Simulation summary

Sb2TeSe2 (space group #12)
functional: r2SCAN
cell volume per atom: 31.3 A^3/atom
measured: Sb2TeSe2 (R3m): volume = 28.79 Å³/atom (diffraction)

Y3Ca5S8 (space group #166)
functional: r2SCAN
mean Bader atomic volume of calcium: 13.2 Å^3
mean Bader atomic volume of yttrium: 15.4 Å^3
mean Bader atomic volume of sulfur: 30.2 Å^3